formula, space group, system, theory, remark, result, experiment
RbInS2, I4/mcm, at 300 K, r²SCAN+rVV10, -, phononic part of the thermal conductivity 3.4 W/m·K; lattice contribution to thermal conductivity in the isotopically pure limit 3.4 W/m·K; lattice thermal conductivity at a grain size of 100 nm 2.5 W/m·K; phonon thermal diffusivity D_ph 2.4 mm²/s; C_V/V 1.45 MJ/(m³ K); anharmonic phonon line width in % of frequency (heat-capacity-weighted average) 3.0, -
4H-silicon carbide, P63mc, C-N pair (C_i–N_i), HSE06, -, (1-/1+) CTL above the VBM 2.65 eV; (1-/1+) CTL below the CBM 0.49 eV, -
La4BiTe3, I4/mmm, -, r²SCAN+rVV10, -, bare plasma frequency ω_pl 4.15 eV; Fermi velocity v_F (rms) 6.24 ×10⁵ m/s; ρ_0λ product 18.4 ×10⁻¹⁶ Ω m²; smallest principal plasma frequency 3.73 eV; Drude plasma energy (maximum over directions) 4.35 eV; product of bulk resistivity and mean free path (ρ_0λ) along the optimal axis 17.0 ×10⁻¹⁶ Ω m², -
HgCs2SbCl6, Fm-3m, "wavelength: 633, thickness: 10", r²SCAN+rVV10, -, "a* (+ red, − green) -14; colour coordinate b* -10; CIELAB chroma 17; α_sol (flat surface) 77 %; daylight transmittance at a film thickness of 10 nm 81 %; width of the hyperbolic energy window 0.00 eV", -
carbon dioxide, R-3c, -, HSE06+D3, -, a 10.08 Å; length of lattice vector c 12.41 Å; ρ 1.605 g/cc; mean nearest-neighbor separation 1.162 Å; minimum first-shell coordination distance d_min of C 1.162 Å; longest center-to-vertex distance in the C coordination polyhedron 1.162 Å, "CO2 (solid, Pa-3): density = 1.56 g/cm³ (solid)"
Zr2PaBa3O9, P-3m1, -, r²SCAN, -, mean Ba Bader volume 23.7 Å3; mean Pa Bader volume 16.4 Å3; mean Zr Bader volume 9.9 Å3; mean O Bader volume 14.5 Å3, -
C10H8I2N2Pd, C2/c, -, r²SCAN+rVV10, -, hull distance 225 meV atom⁻¹; E_coh per atom 4.94 eV per atom; ρ 2.97 g/cc; spin-orbit-corrected formation energy per atom -0.034 eV per atom, -
Fe2AgI2Br6, P-1, -, r²SCAN+U+rVV10, -, calculated E_g^dir 0.83 eV; calculated fundamental gap including spin–orbit effects 0.73 eV, -
NiCu2Te3, P21/m, -, r²SCAN+rVV10, -, maximum ρλ over the transport axes 38.9 ×10⁻¹⁶ Ω m², -
Cs2GeSe4, C2/m, -, r²SCAN+rVV10, -, mean phonon frequency ⟨ω⟩ for Cs atoms 54 cm⁻¹; mean phonon frequency ⟨ω⟩ for Ge atoms 204 cm⁻¹; mean phonon frequency ⟨ω⟩ for Se atoms 125 cm⁻¹, -
KInBr3, P-3, "interstitial H, in the growth that favours it most", r²SCAN+rVV10 with HSE06 band edges, -, formation energy in the +1 charge state with the Fermi level at the valence band maximum -0.01 eV; formation energy in the 0 charge state with the Fermi level at the valence band maximum 2.18 eV; formation energy in the -1 charge state with the Fermi level at the valence band maximum 4.45 eV, -
Sr2AsH, P21/c, -, r²SCAN+rVV10, -, bulk modulus B 38 GPa, -
IrRuSc2, Cmmm, -, r²SCAN+rVV10, -, volume 16 Å^3/atom, -
MgGaAlO4, Imma, -, r²SCAN, -, single-crystal elastic constant C11 367 GPa; single-crystal elastic constant C12 78.4 GPa; single-crystal elastic constant C13 158 GPa; single-crystal elastic constant C22 383 GPa; single-crystal elastic constant C23 146 GPa; single-crystal elastic constant C33 318 GPa, -
Ta2CoAu, P4mm, -, r²SCAN, -, formation energy per atom -0.1 eV per atom, -
Li9NS3, Pm-3m, -, AM05, -, volume 13 Å^3/atom, -
potassium hexafluoropalladate(IV), P-3m1, electrons, HSE06 with spin–orbit coupling, -, maximum PF/τ at 300 K 25 ×10¹⁰ W/(m K² s); maximum PF/τ at 600 K 26 ×10¹⁰ W/(m K² s); maximum PF/τ at 900 K 24 ×10¹⁰ W/(m K² s), -
aluminum arsenate, P-421m, -, HSE06, -, calculated E_g^dir 3.45 eV, -
Al8CoY2, P4/mmm, -, r²SCAN, -, single-crystal elastic constant C11 198 GPa; single-crystal elastic constant C12 40.3 GPa; single-crystal elastic constant C13 39.3 GPa; single-crystal elastic constant C33 199 GPa; single-crystal elastic constant C44 73.8 GPa; single-crystal elastic constant C66 73.8 GPa, -
RuBaO4, P21/c, -, r²SCAN, -, hull distance 2 meV atom⁻¹; E_coh per atom 5.09 eV per atom; ρ 4.85 g/cc, -
α-nitrogen (N), -, -, HSE06, -, calculated energy band gap 9.7 eV, "N2 (Pa-3): optical gap = 8.5 eV (film, 6 K, VUV absorption)"
Au2Ca2Ba, I4/mmm, -, HSE06, doubtful: it includes the strain energy of another functional's geometry, formation energy per atom -0.6 eV per atom, -
NaGeSbTe3, P3m1, -, "G0W0 from r²SCAN, before the exciton", -, calculated G0W0 band gap without excitonic effects 1.26 eV, -
Pd2Mg3La, P6/mmm, -, r²SCAN, -, main component V_zz of the EFG tensor at Pd 6.57 ×10²¹ V/m²; Pd quadrupolar asymmetry parameter η_Q 0.54; Pd quadrupolar coupling constant C_Q (absolute value) 105 MHz; highest zero-field quadrupole resonance frequency of the Pd nuclei 29.9 MHz, -